Calculated properties

At the DFT (PBEsol) level, ZnCd₂Te₃ in No. 119 shows an electron effective mass of 0.06 m0.

According to DFT (PBE), InS in No. 58 has an electron effective mass of 0.46 m0. Experiment gives it an electron mass of 0.4 m_e (orthorhombic).

At the r2SCAN meta-GGA level, scheelite-type BaMoO4 in I41/a (remark: doubtful) shows an electron effective mass of 2.60 m0.

According to DFT-LDA, chalcopyrite GaLiSe₂ has an electron effective mass of 0.23 m0.

According to r2SCAN meta-GGA, Ag2HgAl2Se5 in C2 has an electron effective mass of 0.16 m0.

According to PBEsol+D3, zinc blende AlAs in No. 216 (-3.6% uniaxial strain along [110]) has an electron effective mass of 0.31 m0. In experiments on unstrained AlAs (F-43m), the electron mass is 0.34 m_e (300 K, density-of-states, per valley).

At the DFT (PBEsol) level, ordered Mg₀.₇₅Zn₀.₂₅O in No. 221 (-2% biaxial strain in the (001) plane) shows an electron effective mass of 0.29 m0.

According to DFT-LDA, InCdGaO₄ in No. 160 (at 7.5 GPa) has an electron effective mass of 0.19 m0.

According to DFT-LDA, InAl3P4 in P-4m2 (remark: doubtful) has an electron effective mass of 0.32 m0.

According to GFN1-xTB (tight binding), rock salt AgCl in No. 225 (at 2 GPa) has an electron effective mass of 0.70 m0. When AgCl (Fm-3m) at ambient pressure is measured, the electron mass is 0.43 m_e (polaron).

According to LAK, SnPbMgSe₃ in No. 156 (remark: doubtful) has an electron effective mass of 0.30 m0.

According to r2SCAN meta-GGA, hexagonal La₂O₂S (+4.5% biaxial strain in the (0001) plane, other dimensions held) has an electron effective mass of 1.02 m0.

At the r2SCAN meta-GGA level, CsSbO₂ in No. 15 shows an electron effective mass of 0.97 m0.

At the DFT (PBEsol) level, cuprite (Cu₂O) shows an electron effective mass of 0.95 m0. In the lab, Cu2O (Pn-3m) shows an electron mass of 0.985 m_e (cuprite, time-resolved cyclotron resonance).

According to DFT (PBEsol), InAlZnSe₄ in No. 82 has an electron effective mass of 0.14 m0.

According to DFT (PBE), InYN₂ in No. 156 has an electron effective mass of 0.12 m0.

According to DFT (PBEsol), ordered Cd₀.₅Zn₀.₅S in No. 115 (at 0.5 GPa) has an electron effective mass of 0.14 m0.

According to DFT (PBEsol), BeSO₄ in No. 82 (+2.4% biaxial strain in the (001) plane) has an electron effective mass of 0.62 m0.

According to DFT (PBE), Cs3LiF4 in Pm-3m has an electron effective mass of 0.58 m0.

At the AM05 level, 4H-ZnS shows an electron effective mass of 0.18 m0. In experiments on ZnS (hexagonal (C6v)), the electron mass is 0.28 m_e (single crystal).

At the PBE+D3(BJ) level, 6H-SiC (+1.5% uniaxial strain along [0001]) (remark: doubtful) shows an electron effective mass of 0.65 m0. In experiments on unstrained SiC (6H, P63mc), the electron mass is 0.61 m_e.

According to DFT (PBE), ZrBaO₂Cl₂ in No. 99 has an electron effective mass of 0.74 m0.

According to r2SCAN meta-GGA, SrBON in No. 14 has an electron effective mass of 0.65 m0.

According to DFT (PBEsol), B1 SrS (+4.5% shear strain between [001] and [110]) (remark: doubtful) has an electron effective mass of 0.40 m0.